DFT results

Task: estimate the PET-OMAD-S (machine-learned potential) result for Cr3Si-type V3Pt.
Answer: volume per atom 13.4 Å³ per atom
Experimentally, it has a volume of 13.95 Å³/atom (diffraction).

Task: estimate the r2SCAN+rVV10 result for monoclinic Hg2Zn2(SO4)3 (No. 15) (without spin polarization).
Answer: enthalpy of formation -1.37 eV/atom

Task: estimate the PBE result for hexagonal ErTa2B6 (No. 191).
Answer: crystallographic density D_x 11.10 g/cm³, decomposition energy ΔE_d (compound minus competing phases) -49 meV per atom and density of states at the Fermi energy 0.21 per eV per atom

Q: What does r2SCAN give for tetragonal RbRhAs (No. 129)?
A: The lowest principal value of ρ_e-ph at room temperature from the r2SCAN functional is 22.27 μΩ-cm.

Task: estimate the PBEsol result for tetragonal SrLaOs2N4 (No. 139).
Answer: crystallographic density D_x 9.83 g/cm³ and density of states at the Fermi energy 0.29 per eV per atom

Q: What does r2SCAN+rVV10 give for a neutral vacant oxygen site (site 7 of 8) in monoclinic ZrTi2GeO8 (No. 6) (vs. pure elements, 24 atoms/cell) (remark: doubtful: it includes the strain energy of another functional's geometry)?
A: The formation energy E_f is 6.26 eV.

Task: estimate the PBE+D3(BJ) result for zinc-blende BP (F-43m) (+0.75% uniaxial strain along [111]).
Answer: volume per atom 11.5 Å³ per atom
In experiments on unstrained BP (F-43m), the volume is 11.68 Å³/atom (diffraction).

Q: What does r2SCAN+U+rVV10 fit to orders give for orthorhombic Co2CrBr6 (No. 58) (transition: Néel)?
A: The T_N^MF (total-energy mapping) is 149 K, the Curie–Weiss temperature Θ_CW from exchange parameters fitted to magnetic orderings is -165 K, the magnon band width W_mag (fit to spin configurations) is 26 meV and the magnon velocity from energy mapping is 11.7 km s⁻¹.

Task: estimate the vdW-DF-cx result for rhombohedral Sn4Sb2Se (No. 166).
Answer: crystallographic density D_x 6.67 g/cm³, decomposition energy ΔE_d (compound minus competing phases) 19 meV per atom and density of states at the Fermi energy 0.21 per eV per atom

Q: What does MACE-MPA-0 (machine-learned potential) give for TiMoN (R3m)?
A: The lowest q = 0 optical phonon frequency ν_opt (minus sign if imaginary) is 129.5 cm-1.

Task: estimate the PET-MAD, anharmonic (SCPH), on a structure that the potential relaxed and DFT didn't result for monoclinic AlWO4 (No. 12) (temperature: 300).
Answer: lowest static phonon frequency in the supercell at room temperature (SCPH, machine-learned potential) 66 cm-1, lowest static phonon frequency among unit-cell-doubling modes at room temperature from SCPH using a machine-learning interatomic potential 84 cm-1, anharmonicity measure σ^A at room temperature (SCPH, MLIP) 0.19, vibrational free energy at room temperature from SCPH with a machine-learned potential 64.8 meV per atom and minimum T with no imaginary phonon modes (SCPH + MLIP) 0.0 K

Q: What does PBEsol give for tetragonal InBN2 (No. 115) ((001)-plane biaxial strain: -3%) (remark: doubtful)?
A: The static relative permittivity is 17.0.

Q: What does r2SCAN give for tetragonal MgGa2 (No. 139)?
A: The crystallographic density D_x is 4.95 g/cm³, the cohesive energy of the solid is 2.48 eV/atom and the density of states at the Fermi energy is 0.354 per eV per atom.

Task: estimate the PBEsol result for YGaN2 (P3m1) (-1% biaxial strain in the (0001) plane).
Answer: c33 197.8 GPa, c44 23.99 GPa, E_strained − E_unstrained 1.620 meV per atom, mean biaxial stress (tension positive) -1.626 GPa, Poisson's ratio (Voigt–Reuss–Hill average) 0.377 and speed of sound (longitudinal, polycrystalline) 5.838 km s⁻¹

Q: What does PBEsol give for perovskite-type CeRh3B?
A: The crystallographic density D_x is 10.47 g/cm³ and the density of states at the Fermi energy is 0.55 per eV per atom.

Q: What does r2SCAN give for cubic ordered Ba0.875Sr0.125 (No. 229)?
A: The volume per atom is 63.9 Å³ per atom.